First-principles data

DFT-PBEsol gives a neutral H interstitial defect in Au$_{2}$BaO$_{2}$ [I4$_{1}$/amd] (30-atom cell) (remark: doubtful: the moment doesn't fit the electron count, so bands are partly filled on this k-mesh) a net spin magnetization integrated over the cell of 0.555 Bohr magnetons and a largest atomic spin magnetic moment of 0.079 Bohr magnetons.

DFT-r2SCAN predicts that RuTiScO6 [P-31c] has a m$_{e}$* (∥ ab) of 8.2 mₑ and a conduction-band effective mass along c of 8.6 mₑ.

HSE06+SOC predicts that electrons in HgCaO$_{2}$ [R$\bar{3}$m] has a Seebeck coefficient at 300 K and a carrier concentration of 1e+18 cm⁻³ of -599 uV/K, a Seebeck coefficient at 300 K and a carrier concentration of 1e+19 cm⁻³ of -402 uV/K, a Seebeck coefficient at 300 K and a carrier concentration of 1e+20 cm⁻³ of -210 uV/K and a Seebeck coefficient at 300 K and a carrier concentration of 1e+21 cm⁻³ of -65 uV/K.

DFT-r2SCAN predicts that Rh$_{3}$Co$_{3}$Ta$_{2}$ [Pmmm] has an absolute value of the spin moment μ$_{S}$ at the Ta site (SOC included) of 0.25 Bohr magnetons and a total spin mag. moment incl. SO coupling of 3.49 μB per formula unit.

DFT-r2SCAN predicts that Y2Ta3Ge4 [P21/c] has an Y 4d PDOS at E$_{F}$ (states/eV/Y atom) of 0.46, a Ta 5d PDOS at E$_{F}$ (states/eV/Ta atom) of 0.75, a Ge 4s PDOS at E$_{F}$ (states/eV/Ge atom) of 0.007 and a Ge 4p PDOS at E$_{F}$ (states/eV/Ge atom) of 0.11.

DFT-r2SCAN predicts that Sn$_{6}$Fe$_{6}$Lu [P6/mmm] has a volume per atom of 17.3 Å³/atom.

DFT-r2SCAN gives Al2GeO4 [Ama2] an optical permittivity ε$_{opt}$ of 3.11, an ionic dielectric constant of 4.35, a refractive index (RI) of 1.76, an optical birefringence of 0.114, a reflectance R (hν < E$_{g}$) of 0.076 and an electronic polarizability volume of 9.50 Å³ per formula unit.

G0W0 from r²SCAN, before the exciton gives MoAlO$_{4}$F [C2/c] a theoretical fundamental gap from G0W0 without electron–hole interaction of 6.88 eV.

DFT-r2SCAN predicts that Fe3Co5 [Fmmm] has a magnetic moment of 2.27 μB per atom.

DFT-r2SCAN predicts that the (110) surface of Gd3Sn7 [Cmmm] (ending in Sn over Gd, Sn and Sn) has a work function Φ of 4.11 eV.

DFT-HSE06 gives InAgGeS4 [I-4] an optical permittivity ε$_{opt}$ of 5.38, a refractive index (RI) of 2.32, an optical birefringence of 0.003, a reflectance R (hν < E$_{g}$) of 0.158 and an electronic polarizability volume of 24.0 Å³ per formula unit.

r²SCAN+rVV10 predicts that C$_{18}$H$_{14}$N$_{2}$O$_{5}$ [Cmc2$_{1}$] has a convex hull distance ΔE$_{hull}$ of 249 meV atom⁻¹, a cohesion energy of 5.23 eV atom⁻¹ and a theoretical density of 1.56 g/cm3.

r²SCAN+rVV10 gives C$_{8}$H$_{11}$Br$_{3}$Ti [P$\bar{1}$] an electron occupation of the 3d subshell per titanium atom of 2.5, an electron occupation of the 2p subshell per carbon atom of 3.2, an electron occupation of the 1s subshell per hydrogen atom of 0.7, a DOS-weighted average of E − E$_{VBM}$ over occupied H 1s states of -4.91 eV, an electron occupation of the 4p subshell per bromine atom of 5.4 and a DOS-weighted average of E − E$_{VBM}$ over occupied Br 4p states of -1.79 eV.

DFT-r2SCAN predicts that Ag6ZnF8 [R-3] has a conduction-band effective mass of 0.49 mₑ.

evGW@r²SCAN predicts that HfSSe [P3m1] (-4.5% biaxial strain in the (0001) plane, other dimensions held) has a theoretical energy band gap of 0.96 eV.

r²SCAN+rVV10 predicts that GaRhSrBa [R3m] has an electron occupation of the 4p subshell per gallium atom of 2.4 and a band center ε_4p − E$_{F}$ of occupied Ga states of -2.41 eV.

DFT-r2SCAN predicts that CoGe$_{2}$ [Cmce] has an average partial charge on cobalt by Bader partitioning of -0.27 e and an average partial charge on germanium by Bader partitioning of 0.14 e.

MACE-MPA-0 (machine-learned potential) predicts that MgSrSb [I4/mmm] (remark: without LO-TO splitting) has a highest optical phonon frequency at Γ of 193 1/cm.

r²SCAN with HSE06 band edges predicts that Er on the Sc site in ScEr$_{3}$K$_{4}$O$_{8}$ [R$\bar{3}$m] (in the growth that favours it most) (remark: Its formation energy is below zero at every Fermi level, so either the crystal takes up this defect in bulk, or a competing phase that would limit it isn't listed) has a midgap formation energy of -0.12 eV.

DFT-r2SCAN gives monoclinic SiP$_{2}$O$_{7}$ [P2$_{1}$/c] (at 300 K) a force from third-order IFCs as % of that from second-order IFCs at classical thermal displacements of 11, a four-phonon scattering as a percentage of all scattering of heat-carrying phonons of 9 and a percentage of κ$_{lat}$ carried by phonon coherences of 9.

Boltzmann equation in r²SCAN gives Cu2ZnGeTe4 [I-42m] (temperature: 300) (remark: without scattering by electrons) a directionally averaged lattice thermal conductivity κ$_{L}$ at 300 K from the r2SCAN phonon BTE of 10.21 W/mK, a κ$_{lat}$ along the lowest-conductivity axis (T = 300 K, r²SCAN) of 9.15 W/mK and a ratio of maximum to minimum directional lattice thermal conductivity at 300 K from the Boltzmann transport equation with the r2SCAN functional of 1.17. As measured, it has a thermal conductivity of 3.8 W/(m K) (295 K, less the electrons' part, room-temperature lattice conductivity).

LAK gives rhombohedral perovskite CuLaO$_{3}$ (+2% uniaxial strain along [11-20], other dimensions held) a density of states within about 0.2 eV of the Fermi energy of 0.254 states/eV per atom.

DFT-HSE06 predicts that Pd$_{2}$Lu$_{2}$Li$_{2}$SiGe [R3m] (1 + 1 superlattice) has a theoretical energy band gap of 0.62 eV.

DFT-r2SCAN gives Ni$_{6}$CrSb [P4/mmm] an E$_{f}$ of -0.03 eV atom⁻¹.

DFT-r2SCAN predicts that CaPt5Sb [R-3] has a CIE 1976 lightness of 81, a CIELAB a* of 1, a b* coordinate in CIELAB colour space of 0.00 and a chroma in the CIE L*a*b* colour space of 1.

r²SCAN+rVV10 shifted to the HSE06 gap gives YbHAt [P4/nmm] a theoretical absorption onset relative to the band gap of 0.21 eV, a lowest photon energy with direct absorption coefficient α$_{dir}$ ≥ 10 μm⁻¹ of 3.09 eV, a direct absorption coefficient at 589 nm of 0.00 per μm and an ideal solar conversion efficiency of a 0.5 micron thick PV cell without phonon-assisted absorption of 12.6 %.

DFT-r2SCAN gives the (100) surface of Zr3Ta3N [Fd-3m] (ending in half a plane of Ta2N2 over 2 Ta) an outward relaxation of surface Ta atoms relative to the slab center of -0.23 Å and an outward relaxation of surface N atoms relative to the slab center of -1.04 Å.

DFT-HSE06 gives interstitial Mo in ordered W$_{0.5}$Mo$_{0.5}$S$_{2}$ [Cmm2] an E$_{CBM}$ - E(+2/+1) of 1.20 eV, an E(+1/0) - E$_{VBM}$ of 1.06 eV, an E$_{CBM}$ - E(+1/0) of 0.47 eV, an E(0/-1) - E$_{VBM}$ of 1.49 eV and an E$_{CBM}$ - E(0/-1) of 0.04 eV.

DFT-r2SCAN predicts that TaZr2UC4 [R3m] has an E$_{f}$ of -0.77 eV atom⁻¹.

DFT-r2SCAN gives a vacancy on the O sublattice complexed with C incorporated on the Al sublattice in alpha-Al$_{2}$O$_{3}$ (remark: C_Al–v_O(-2) can rearrange into a lower defect; C_Al–v_O can rearrange into a lower defect; the host may rearrange around C_Al(-2)) a complex binding energy (isolated defects minus complex) for C$_{\mathrm{Al}}^{-2}$ + V$_{\mathrm{O}}^{0}$ → (C$_{\mathrm{Al}}$–V$_{\mathrm{O}}$)$^{-2}$ of 2.30 eV.

DFT-r2SCAN gives Mn$_{2}$La$_{2}$Ge$_{2}$N [C2/m] a bulk modulus B$_{0}$ of 82 GPa.

SevenNet-l3i5 (machine-learned potential) predicts that GdTeSe2O [P4/nmm] has a volume per atom of 22.9 Å³/atom.